Simulation summary

HfGeN2O (space group Cc), (001) biaxial strain, ε = -1% by mBJ → calculated band gap 5.11 eV
YAgOSe (space group P4/nmm) by hybrid DFT (HSE06) → calculated band gap 2.01 eV
LiSc5Cd6 (space group Immm) by DFT (r2SCAN) → calculated band gap 0.00 eV
Cu3TaTe3S (space group R3m) by hybrid DFT (HSE06) → calculated band gap 1.67 eV
enargite-type copper(I) tetrathiophosphate by hybrid DFT (HSE06) → calculated band gap 2.24 eV
CsRbK2OBr2 (space group I4mm) by hybrid DFT (HSE06) → calculated band gap 2.31 eV
CuScS2 (space group I-42d) by DD-PBE0 → calculated band gap 2.03 eV [measured: CuScS2 (P3m1): band gap = 1.8 eV (optical absorption)]
WRu3Al2, (110)-cut slab, ≈8-Å-thick layer, film plane {110} in the underlying cubic frame by DFT (r2SCAN) → calculated band gap 0.00 eV
Cr2AgSe4 (space group Fd-3m), spins tetrahedral by DFT-PBEsol → calculated band gap 0.00 eV
SrSO3 (strontium sulphite) (space group Pnma) by DFT (r2SCAN) → calculated band gap 5.20 eV
NaBeP (space group P63/mmc) by hybrid DFT (HSE06) → calculated band gap 2.20 eV
CoZrSbO6 (space group P42nm) by r2SCAN+U → calculated band gap 1.46 eV
Ge2Si (space group I-4m2) by hybrid DFT (HSE06) → calculated band gap 1.06 eV
ScAl5N6 (space group P3m1), (0001) biaxial strain, ε = +3% by r2SCANh → calculated band gap 4.10 eV
NpPd2Si2 (space group I4/mmm), (100) face, 4.0-Å-thick slab by HISS (remark: not the ground state) → calculated band gap 0.00 eV
CuHgPtO4 (space group Imma) by DFT (r2SCAN) → calculated band gap 0.62 eV